Computed values

r2SCAN gives Sc2AsSe (P63/mmc) a Sc-site V$_{zz}$ of -0.52 ×10²¹ V/m², an asymmetry parameter η of the Sc EFG tensor of 0.00, a Sc quadrupolar coupling constant C$_Q$ (absolute value) of 2.78 MHz, a highest zero-field quadrupole resonance frequency of the Sc nuclei of 0.595 MHz, an As-site V$_{zz}$ of 1.58 ×10²¹ V/m² and an asymmetry parameter η of the As EFG tensor of 0.00.
rev-vdW-DF2 gives cubic Pt$_6$Zn$_2$N (Fm-3m, cubic) a near-Fermi-level density of states (DOS, window half-width ≈ 0.2 eV) of 0.592 states/eV per atom.
r2SCAN+DMFT at 600 K with a fixed double counting, paramagnetic gives orthorhombic CrCoSi (Pnma, orthorhombic) (double counting: fixed, bands: r2scan, kelvin: 600) an energy gap from paramagnetic DMFT of 0.0 eV, a long-time μ$_{loc}$ (DMFT) of 1.73 μB and an instantaneous local moment (DFT+DMFT) of 2.57 μB.
r2SCAN predicts that monoclinic Dy$_2$O$_2$(SO$_4$) (C2/c, monoclinic) (300 K) has a lattice heat conductivity of 4.1 W/m-K, a lattice thermal conductivity without isotope scattering of 4.2 W/m-K, a lattice thermal conductivity including grain-boundary scattering (100 nm grains) of 3.3 W/m-K, a phonon thermal diffusivity of 1.7 mm²/s, a heat capacity at constant volume (C$_v$) of 2.49 MJ/(m³ K) and a heat-capacity-weighted anharmonic linewidth (% of frequency) of 1.7.
HSE06 predicts that rhombohedral B$_4$C has a calculated minimum direct band gap of 2.54 eV. Measurements on it find a band gap of 2.09 eV (boron carbide, exact stoichiometry not stated; later revised value).
r2SCAN+rVV10 gives hexagonal Rb$_6$MnP$_4$ (P6$_3$mc, hexagonal) a calculated bandgap energy of 0.0 eV.
r2SCAN gives La4MgSi4 (Pnma) a bulk modulus B of 62 GPa.
r2SCAN gives orthorhombic MgTa$_2$O$_6$ (Pmn2$_1$, orthorhombic) a square root of the per-axis mean-square displacement (MSD) of Mg at 0 K of 0.053 Å, a square root of the per-axis mean-square displacement (MSD) of Ta at 0 K of 0.027 Å and a square root of the per-axis mean-square displacement (MSD) of O at 0 K of 0.054 Å.
r2SCAN + SOC gives holes in tetragonal Cu$_2$MgSiS$_4$ (I-42m, tetragonal) a thermopower at 900 K for a doping level of 1e+18 cm⁻³ of 808 μV K⁻¹, a thermopower at 900 K for a doping level of 1e+19 cm⁻³ of 610 μV K⁻¹, a thermopower at 900 K for a doping level of 1e+20 cm⁻³ of 413 μV K⁻¹ and a thermopower at 900 K for a doping level of 1e+21 cm⁻³ of 228 μV K⁻¹.
DD-RSH-CAM predicts that tetragonal CdIn$_2$S$_4$ (I-42m, tetragonal) has a calculated bandgap energy of 2.8 eV. In experiments on CdIn2S4 (thiospinel, Fd-3m), the band gap is 2.3 eV (powder, UV-vis/NIR diffuse reflectance).
HSE06 predicts that GeSi (Pmma) has a calculated bandgap energy of 0.9 eV. In the lab, Si0.5Ge0.5 (alloy, amorphous) shows an optical gap of 1.43 eV (film, hydrogenated a-Si,Ge:H, about 50 at.% Ge, magnetron sputtered, Tauc plot).
r2SCAN+rVV10 predicts that monoclinic Ca$_5$MgTe$_6$ (C2/m, monoclinic) has an average Bader charge of Ca of 1.47 e, an average Bader charge of Mg of 1.65 e and an average Bader charge of Te of -1.50 e.